{"compound": "GaLiO8W2", "space_group": "P2/c", "method": "DFT-HSE06", "calculated band gap [eV]": 4.71}
{"compound": "amorphous BaTiO3 on GaN", "method": "r2SCAN with hybrid band edges", "remark": "a learned potential made the glass; this method failed a lab check: barrier for electrons", "electron barrier [eV]": 1.904}
{"compound": "CoFe4Zr5 (110)", "space_group": "P4/mmm", "system": "6.6 Å film", "method": "DFT-HSE06", "remark": "doubtful", "density of states within about 0.2 eV of the Fermi level [states/eV per atom]": 0.528, "spin polarisation near the Fermi level [%]": -4.34}
{"compound": "FeCO3", "space_group": "C2/c", "system": "at 300 K", "method": "r2SCAN+U", "lattice thermal conductivity [W/(m K)]": 7.3, "isotopically pure lattice thermal conductivity [W/(m K)]": 7.4, "lattice thermal conductivity in 100 nm grains [W/(m K)]": 6.0, "lattice thermal diffusivity [mm²/s]": 2.8, "isochoric heat capacity [MJ/(m³ K)]": 2.65, "heat capacity weighted anharmonic linewidth percent of frequency": 1.6, "observed": "FeCO3 (siderite, R-3c): thermal conductivity 3 W/(m K) (polycrystal, 298 K)"}
{"compound": "Ge5Nb4Ti2", "space_group": "Ibam", "method": "DFT-r2SCAN", "volume [Å³ per atom]": 16.2}
{"compound": "ferroelectric LiNbO3", "space_group": "R3c", "system": "Mg on Li's site, in the growth that favours it most", "method": "r2SCAN with HSE06 band edges", "remark": "further charges may be stable", "formation energy with Fermi level in mid gap [eV]": -1.43}
{"compound": "Cs3Li2GaMo4O16", "space_group": "I-42d", "method": "DFT-r2SCAN", "gap slope with pressure [meV/GPa]": 2.1, "calculated gap slope with log volume [eV]": -0.05, "calculated least direct gap slope with log volume [eV]": 0.04, "hydrostatic bulk modulus [GPa]": 23.1}
{"compound": "AgGaNiSr", "space_group": "R3m", "system": "on the lattice of SrNiCuGa", "method": "DFT-r2SCAN", "remark": "without LO-TO splitting", "top optical phonon [cm⁻¹]": 242}
{"compound": "Fe6V5Zn", "space_group": "Immm", "method": "DFT-r2SCAN", "net moment [μB per atom]": 0.52}
{"compound": "pyrite-type Se2Zn", "space_group": "Pa-3", "method": "HSE06 + spin-orbit coupling", "undoped Seebeck coefficient (900 K) [μV/K]": 125}
{"compound": "HfMoZnZr", "space_group": "P4mm", "method": "SevenNet-0 (machine-learned potential)", "bulk modulus [GPa]": 118}
{"compound": "orthorhombic GeSr2", "method": "phonons at Γ and the response to a field (r2SCAN)", "static permittivity, as AMSET was given it": 25.0, "polar phonon's effective energy [meV]": 17}
{"compound": "full-Heusler BiLi2Tl (100)", "method": "DFT-r2SCAN", "surface energy [J/m²]": 0.38}
{"compound": "Cs3Nb2AsSe11", "space_group": "Cc", "method": "r2SCAN-L", "volume [Å³ per atom]": 32.7, "observed": "volume 31.08 Å³/atom (diffraction)"}
{"compound": "PtRh9W2", "space_group": "P4/mmm", "method": "DFT-r2SCAN", "reflectance (450 nm) [%]": 70, "reflectance (550 nm) [%]": 70, "reflectance (633 nm) [%]": 73, "reflectance (650 nm) [%]": 73}
{"compound": "I4/mmm La2O2Te(101) on P63mc MgTe(10-10)", "method": "r2SCAN+rVV10 with HSE06 band edges", "valence offset (film less substrate) [eV]": 0.33, "conduction offset (film less substrate) [eV]": -0.17}